First-principles data

[r2SCAN] Li4PdHg2Cd (R-3m): bulk elastic modulus = 47 GPa
[PBEsol] PdAsS (P213): bulk elastic modulus = 122 GPa
[r²SCAN+rVV10] KReN2 (P63/mmc): bulk elastic modulus = 193 GPa
[SevenNet-l3i5 (machine-learned potential)] Ni2PtPdIr4Si8 (Cm): bulk elastic modulus = 163 GPa
[PBEsol] wurtzite ZnS (P63mc), (0001) plane strained biaxially by -2%: bulk elastic modulus = 88 GPa; vs experiment: unstrained ZnS (P63mc): bulk modulus 76 GPa (single crystal)
[PBEsol] AlTi3Ge (Pm-3m): bulk elastic modulus = 97 GPa
[LDA] Ti2VB6 (R-3m): bulk elastic modulus = 288 GPa
[PBE+D3(BJ)] AlBaSi (P-6m2): bulk elastic modulus = 52 GPa
[r2SCAN] Be18Co2Cr2Mo (Fd-3m), without spin polarization: bulk elastic modulus = 161 GPa
[r2SCAN] elpasolite BiNaCs2F6 (Fm-3m): bulk elastic modulus = 37 GPa
[r²SCAN+rVV10] Be2As2O7 (P1): bulk elastic modulus = 54 GPa
[r2SCAN] PdTiP8 (P-31c): bulk elastic modulus = 93 GPa
[PBEsol] zinc blende InP, -2.4% uniaxial deformation along [110]: bulk elastic modulus = 70 GPa; vs experiment: unstrained InP (zincblende, F-43m): bulk modulus 71.1 GPa (300 K, derived from measured elastic constants, ultrasonic wave velocity)
[MACE-MPA-0 (machine-learned potential)] ZrSiC2 (P3m1): bulk elastic modulus = 146 GPa
[PBEsol] trigonal Mg3As2: bulk elastic modulus = 57 GPa
[PBEsol] Ba2SeO (P4/mmm): bulk elastic modulus = 49 GPa